Calculated properties

Cs2ReF6 (P-3m1, #164), +0.75% isotropic strain within the (0001) plane; r²SCAN; maximum site-projected spin moment 2.568 μ_B; E_strained − E_unstrained 0.089 meV atom⁻¹; mean biaxial stress (tension positive) 0.357 GPa
FeO (Cmcm, #63); r²SCAN; maximum site-projected spin moment 3.410 μ_B [experiment: FeO (Fm-3m): ordered moment 4.03 μB (for Fe, for the composition Fe₀.₉₉O, at 8 K, by neutron diffraction, on a powder)]
CuGeO3 (C2/m, #12), two-dimensional crystal, 2-layer-thick film; r2SCAN+D3(BJ) (remark: not the ground state); maximum site-projected spin moment 0.690 μ_B
Ca2CuF8 (C2/m, #12), +2% isotropic strain within the (010) plane; HSE06; maximum site-projected spin moment 0.579 μ_B
Rb2CuBrCl2I (Amm2); PBEsol (remark: not the ground state; doubtful: two programs disagree under PBEsol); maximum site-projected spin moment 0.391 μ_B
Ag4CrNi3O8 (R-3m); PBE+U; maximum site-projected spin moment 2.880 μ_B
Eu3GaSn2Sb (Cmce); PBE+U; maximum site-projected spin moment 6.760 μ_B
C12H12Br2Cl2CuN2 (P-1); r2SCAN+D4; maximum site-projected spin moment 0.546 μ_B